WC gives CdZn$_{3}$Te$_{4}$ (Amm2, No. 38) a V/N of 31 Å³/atom.
r2SCAN+rVV10 predicts that MgSbO$_{2}$Br (P2$_{1}$/m, No. 11) has a V/N of 17 Å³/atom.
DFT (r2SCAN) predicts that Au$_{3}$Ag$_{7}$Sb (P3m1, No. 156) has a V/N of 19 Å³/atom.
hybrid DFT (HSE06) predicts that NiMoHf$_{2}$ (P4/mmm, No. 123) has a V/N of 17 Å³/atom.
PET-OMat-S (machine-learned potential) predicts that Na$_{4}$Cd$_{4}$P$_{2}$BiSb (Pm, No. 6) has a V/N of 26 Å³/atom.
DFT (r2SCAN) predicts that Mn3Fe10Au3N14 (R-3m) has a V/N of 11 Å³/atom.
GAM predicts that Ca$_{4}$N$_{2}$ClI (R$\bar{3}$m, No. 166) (-1.2% equibiaxial strain in (11$\bar{2}$0)) has a V/N of 21 Å³/atom.
GFN1-xTB (tight binding) predicts that Cu$_{13}$Pd$_{2}$ (P$\bar{1}$, No. 2) has a V/N of 14 Å³/atom.
DFT (r2SCAN) predicts that SnIn$_{2}$Co$_{2}$Sb (Cm, No. 8) has a V/N of 19 Å³/atom.
DFT (r2SCAN) predicts that TaTiC$_{2}$ (P4/mmm, No. 123) has a V/N of 11 Å³/atom.
BEEF-vdW predicts that Ta$_{2}$O$_{5}$ (Pbam, No. 55) has a V/N of 17 Å³/atom. In experiments on Ta2O5 (Pmmm), the volume is 12.73 Å³/atom (diffraction).
DFT (r2SCAN) gives InAu$_{4}$Sc (C2/m, No. 12) a V/N of 19 Å³/atom.
DFT (r2SCAN) predicts that ZrHfO$_{4}$ (P2$_{1}$2$_{1}$2$_{1}$, No. 19) has a V/N of 12 Å³/atom.
DFT (r2SCAN) gives AmLa$_{2}$O$_{5}$ (C2/c, No. 15) a V/N of 16 Å³/atom.
hybrid DFT (HSE06) predicts that CdNaRbF$_{6}$ (P312, No. 149) has a V/N of 20 Å³/atom.
DFT (r2SCAN) gives SnZn$_{2}$Ti$_{2}$ (Cmmm, No. 65) a V/N of 17 Å³/atom.
DFT (r2SCAN) predicts that Y5Ir4Si10 (P4/mbm) has a V/N of 18 Å³/atom.
hybrid DFT (HSE06) gives NiPdTi$_{2}$Si$_{4}$ (Pm, No. 6) (uniaxial [010] strain of -1.2%) a V/N of 14 Å³/atom.
DFT (PBEsol) predicts that Mn5CuGe2 (Amm2) has a V/N of 12 Å³/atom.
r2SCAN+rVV10 predicts that La$_{6}$As$_{5}$Se (C2/m, No. 12) has a V/N of 29 Å³/atom.
rigid-ion Morse (force field) predicts that SnCoO$_{3}$ (R$\bar{3}$, No. 148) (uniaxial [0001] strain of -2%) has a V/N of 11 Å³/atom.
MACE-MPA-0 (machine-learned potential) gives Bi$_{3}$Ba$_{4}$LiO$_{12}$ (Im$\bar{3}$m, No. 229) (uniaxial [111] strain of +1%) a V/N of 16 Å³/atom.
DFT (r2SCAN) gives Cu$_{17}$Ca$_{2}$ (R$\bar{3}$m, No. 166) a V/N of 14 Å³/atom.
HSEsol gives AlScO$_{3}$ perovskite a V/N of 9 Å³/atom. Measurements on it find a volume of 9.30 Å³/atom (293 K, diffraction).